Measured properties

[experimental] TlClO4 (cubic KClO4 type, F-43m, Z = 4, form stable above 266 C): cell volume V = 456.5 Å³, or 19.02 Å³ per atom
[experimental] Sb2Au3F18 (P21/c, Z = 2, diffraction): cell volume V = 665.9 Å³, or 14.48 Å³ per atom